Values from experiment

- NbC (Fm-3m, 8 atoms per cell, 293 K): unit cell volume (measured) 89.25 Å³, or 11.16 Å³ per atom
- Hg3Te2Cl2 (cubic, I213, Z = 4): unit cell volume (measured) 811.1 Å³, or 28.97 Å³ per atom
- AgBi2Se3Cl (P21/m, Z = 2, diffraction): unit cell volume (measured) 353.5 Å³, or 25.25 Å³ per atom
- Cu3N (anti-ReO3 type, Pm-3m, 4 atoms per cell): unit cell volume (measured) 55.44 Å³, or 13.86 Å³ per atom
- Mg3ClB7O13 (high boracite, F-43c, Z = 8, high-temperature cubic form): unit cell volume (measured) 1772 Å³, or 9.23 Å³ per atom
- MgY (CsCl type, Pm-3m, Z = 1): unit cell volume (measured) 53.16 Å³, or 26.58 Å³ per atom
- URu2Si2 (tetragonal ThCr2Si2-type, I4/mmm, Z = 2, single crystal, 300 K, single-crystal X-ray diffraction): unit cell volume (measured) 163.7 Å³, or 16.37 Å³ per atom
- Sr3Ru2O7 (Sr3Ti2O7 type, I4/mmm, 24 atoms per cell): unit cell volume (measured) 311 Å³, or 12.96 Å³ per atom
- CuSbS2 (orthorhombic chalcostibite, Pnma, 16 atoms per cell, powder XRD): unit cell volume (measured) 331.9 Å³, or 20.74 Å³ per atom
- Er (hcp, P63/mmc, 2 atoms per cell): unit cell volume (measured) 61.01 Å³, or 30.50 Å³ per atom
- YNi3 (PuNi3 type, R-3m, hexagonal axes, Z = 9, powder): unit cell volume (measured) 523 Å³, or 14.53 Å³ per atom
- ZnFe2O4 (spinel, Fd-3m, Z = 8, powder, 1433 K, in ZnO/ZnFe2O4 mixture from heated natural sphalerite, XRD Rietveld): unit cell volume (measured) 620.7 Å³, or 11.08 Å³ per atom
- LaCo2B2 (ThCr2Si2 type, I4/mmm, 10 atoms per cell, polycrystal, powder X-ray diffraction): unit cell volume (measured) 132.9 Å³, or 13.29 Å³ per atom
- YbZn (CsCl type, Pm-3m, 2 atoms per cell, 298 K): unit cell volume (measured) 47.79 Å³, or 23.90 Å³ per atom
- ZnLiAs (C1, F-43m, 12 atoms per cell): unit cell volume (measured) 206.4 Å³, or 17.20 Å³ per atom
- KH (B1, Fm-3m, 8 atoms per cell): unit cell volume (measured) 185.2 Å³, or 23.15 Å³ per atom